Computed values

| compound | symmetry | system | theory | mean atomic volume [Å3/atom] | observed |
|---|---|---|---|---|---|
| TiFe5 | Cmmm | - | r²SCAN | 12.2 | - |
| Y6Cu5Ga | Cmmm | - | r²SCAN | 21.1 | - |
| TiNiGe | P-62m | 20 GPa | N12 | 12.2 | - |
| Cs2TeCl2Br4 | I4/mmm | - | LDA | 31.4 | - |
| MgPtO3 | R3c | - | r²SCAN | 10.5 | - |
| Sc4Te3Se | Cmmm | - | r²SCAN | 24.2 | - |
| sphalerite-type CdSe | - | - | GGA-PBEsol | 28.2 | CdSe (P63mc): volume = 28.05 Å³/atom (diffraction) |
| In2Al7 | P-31m | - | r²SCAN | 18.2 | - |
| Mg5Ir2AgIn2 | P4/mbm | - | r²SCAN | 18.9 | - |
| BeGeAsP | Cc | - | HSE06 | 18.5 | - |
| SrNb2Pt2 | I4/mmm | - | HSE06 | 21.5 | - |
| TiBN2 | P21 | - | r²SCAN | 8.8 | - |
| Li3YMg4 | Im-3m | - | r²SCAN | 24.1 | - |
| YZrIrO6 | Pbca | - | r²SCAN | 11.9 | - |
| Cs2Ag2MgBr6 | R-3m | - | r2SCAN+rVV10 | 33.2 | - |
| SrMg(SO4)2 | R-3 | - | r²SCAN | 11.8 | - |
| YbP | Fm-3m | - | AM05 | 21.0 | volume = 21.39 Å³/atom (diffraction) |
| C12H12O4 | C2/m | 3 GPa | LDA | 7.1 | C12H12O4 (C2/m) at ambient pressure: volume = 9.20 Å³/atom (293 K, diffraction) |
| MgPtAu4 | C2/c | - | r²SCAN | 16.9 | - |
| VNi6Sb | P4/mmm | - | r²SCAN | 11.8 | - |
| K3PdRh3O8 | R-3m | - | r²SCAN | 13.3 | - |
| Cu4S3O | I-42m | 5 GPa | MS1 | 15.1 | - |
| SrNb2O5 | P2/m | - | r²SCAN | 13.2 | - |
| Hf4SnS5Se5 | P3m1 | - | r2SCAN+D3(BJ) | 24.0 | - |
| CoNiCuAl2 | P3m1 | 9 GPa | EAM (force field) | 13.7 | - |
| gamma-P3N5 | - | 16 GPa | r²SCAN | 8.4 | P3N5 (Imm2) at ambient pressure: volume = 9.25 Å³/atom (diffraction) |
| Zr2Si | P4/nmm | - | HSE06 | 19.5 | Zr2Si (I4/mcm): volume = 19.39 Å³/atom (diffraction) |
| Cs5Ga2Al3Te10 | I4/mcm | - | r2SCAN+rVV10 | 36.5 | - |
| AuSeO3 | P21/m | - | GGA-PBEsol | 13.4 | - |
| Ag2Au | Cm | - | r²SCAN | 17.4 | - |
| Cs4AgI3 | P4/mmm | - | r2SCAN+rVV10 | 45.9 | - |
| Nb2InC | R3m | - | HSE06 | 15.5 | - |